formula; space group; case; method; remark; result; measured
tetragonal O6PbSr2Zr; P4mm; -; SevenNet-0 (machine-learned potential); -; lowest zone-centre optic mode frequency (negative when imaginary) 25.72 1/cm; -
tetragonal In2Ti; I4/mmm; -; GGA-PBEsol; -; ρλ figure of merit for c-axis transport 28.30 10⁻¹⁶ Ω m²; -
tetragonal CdCe2N2Se2; P42/nmc; -; HSE; -; computed electronic band gap 1.9 eV; -
trigonal Hf2N2S; P-3m1; -; r²SCAN+rVV10; -; low-frequency dielectric constant 22; -
Pt2Cu3; P-3m1; -; SevenNet-0 (machine-learned potential); without LO-TO splitting; top zone-centre optical mode 229 1/cm; -
NiAgIr2; P4/mmm; -; GGA-PBEsol; -; E_f 0.4 eV per atom; -
rhombohedral SbBr3 (antimony tribromide); R3; -; r²SCAN+D3; -; ρ 4.16 g cm⁻³; SbBr3 (phase not stated): density 4.35 g/cm³ (298 K)
dolomite-type barium titanium borate; -; -; HSE; -; magnetization M 0.0 μ_B/atom; -
tetragonal Li2CN2 (lithium carbodiimide); I4/mmm; at a pressure of 9 GPa; GGA-PBEsol; -; "orientationally averaged effective hole mass (harmonic average) 0.980 m₀; C11 84.85 GPa; C12 71.68 GPa; C13 83.49 GPa; C33 223.9 GPa"; -
CsCl-type AgLi; -; -; r²SCAN; doubtful; average Fermi velocity 9.471 10⁵ m/s; -
orthorhombic BrCaNZn; Cmcm; -; r²SCAN; -; E_f -1.2 eV per atom; -
cubic IrLiSnZr; F-43m; temperature: 300, doping: 20; a relaxation time of 10 fs in r²SCAN; -; "maximum n-type power factor at 300 K (τ = 10 fs) 41.8 μW/(cm K²); (S²σ)_max for hole doping (CRTA, τ = 10 fs, T = 300 K) 34.5 μW/(cm K²)"; -
+1.5% strained NC-Si-O-Si(NH)-Br surface dimer; -; -; GGA-PBE; -; steric and strain contribution to the energy 1.03 eV per dimer; -
monoclinic Cu2Se3Si; Cc; -; HSE; -; computed minimum vertical gap between the valence and conduction bands 1.40 eV; -
GaBPSb; P3m1; -; GGA-PBEsol; -; lowest zone-centre optic mode frequency (negative when imaginary) 73.98 1/cm; -
γ-pentaniobium trisilicide; -; -; r²SCAN; -; "ρ 7.02 g cm⁻³; energy relative to competing phases 107 meV/atom; cohesive energy of the solid 6.40 eV per atom; N(EF) 0.51 per eV per atom"; density 7.05 g/cm³ (hexagonal, stabilized by carbon, nitrogen and boron)
CGeTi2 MAX phase; P63/mmc; at a pressure of 3 GPa; vdW-DF-cx; -; computed electronic band gap 0.0 eV; CGeTi2 (P63/mmc) at ambient pressure: band gap 0 eV (a metal, no gap)
CsOsCl6; R-3; -; r²SCAN+rVV10; -; "ρ 4.08 g cm⁻³; energy relative to competing phases 8 meV/atom; cohesive energy of the solid 3.34 eV per atom"; -
orthorhombic perovskite cesium calcium iodide; -; -; r²SCAN+rVV10; -; "ρ 4.13 g cm⁻³; energy relative to competing phases 15 meV/atom; cohesive energy of the solid 3.31 eV per atom"; density 4.1 g/cm³ (single crystal)
tetragonal Fe2LuSi2; I4/mmm; -; GGA-PBEsol; the magnetic order is undecided; "maximum local magnetic moment 0.29 μ_B; saturation magnetization 0.00 T; abs((N_↑ − N_↓)/(N_↑ + N_↓)) at EF 0.0 %; energetic preference for ferromagnetism over the lowest-lying alternative ordering -1 meV per magnetic atom"; -
cubic Ac3Au3Sb4; I-43d; -; r²SCAN+rVV10; -; atomic volume 28 Å³/atom; -
zinc-blende InP; F-43m; -; PBE0@PBE; -; computed electronic band gap 2.0 eV; band gap 1.35 eV (sphalerite, at Γ)
Tm2Rh3Cu; R-3m; -; r²SCAN; -; "ρ 11.76 g cm⁻³; energy relative to competing phases 37 meV/atom; N(EF) 0.78 per eV per atom"; -
monoclinic Al2GaP2Sb; Cm; -; PBEsol+D3; doubtful: it includes the strain energy of another functional's geometry; E_f -0.3 eV per atom; -